Simulation summary

calcite LuBO3 (R-3c) / WC / calculated smallest direct gap 5.399 eV
rocksalt ZnO, at 3 GPa / GW (G0W0 from PBE) / calculated smallest direct gap 3.589 eV [observed: ZnO (P63mc) at ambient pressure: band gap = 3.2 eV (300 K)]
PbBr2, 2D sheet, bilayer, 0° twist, Br over deeper-lying Br / HSE06@PBE / calculated smallest direct gap 3.584 eV
hexagonal La2O3 / GW (G0W0 from PBE) / calculated smallest direct gap 5.790 eV [observed: La2O3 (C-form, Ia-3): optical gap = 5.6 eV (film, onset of strong absorption, UV absorption edge)]
GaBAs2 (R3m), -1.5% [0001] uniaxial strain / HSE06 hybrid DFT / calculated smallest direct gap 0.978 eV
open-framework Si (Si24) (Cmcm), (001) surface, 19.1 Å film, hydrogen-capped / HSE06@PBE / calculated smallest direct gap 1.162 eV [observed: bulk Si (Cmcm): smallest direct gap = 1.39 eV (powder, optical absorption edge)]
zinc-blende ZnS (F-43m) / GW (G0W0 from PBEsol) / calculated smallest direct gap 3.349 eV [observed: band gap = 3.66 eV (β)]
HfSnO4 (P21/c), +3% [001] uniaxial strain / HSE06@PBE / calculated smallest direct gap 4.269 eV
Al4P2AsSb (Pmm2), +1.5% [100] uniaxial strain, lateral dimensions fixed / WC / calculated smallest direct gap 0.703 eV
scheelite-type BaMoO4, at 6 GPa / HSE06@PBE / calculated smallest direct gap 5.871 eV [observed: BaMoO4 (scheelite, I41/a) at ambient pressure: optical gap = 4.47 eV (powder, ball-milled 30 min at 850 rpm, crystallite size 27 nm, UV-Vis absorption)]
InGa3Sb4 (R3m), (11-20) surface plane, slab thickness = 11.2 Å / PBE0 / calculated smallest direct gap 1.613 eV [observed: bulk Ga0.75In0.25Sb (alloy, F-43m): band gap = 0.5 eV (polycrystal, 300 K, electrical and optical)]
zinc-blende ZnSe (F-43m) / GW (G0W0 from PBE) / calculated smallest direct gap 2.385 eV [observed: band gap = 2.71 eV (298 K)]
ScPb2NbO6 (Amm2) / HSE06 hybrid DFT / calculated smallest direct gap 3.888 eV [observed: ScPb2NbO6 (alloy, Pm-3m): band gap = 3.2 eV (optical absorption edge)]
In3AlAs4 (Cm) / HSE06@PBE / calculated smallest direct gap 0.855 eV
KYS2 (R-3m), -0.75% equibiaxial strain in (0001) / HSE06@PBE / calculated smallest direct gap 4.055 eV
CsAu (Pm-3m), +1.2% equibiaxial strain in (110) / DFT (PBEsol) / calculated smallest direct gap 1.316 eV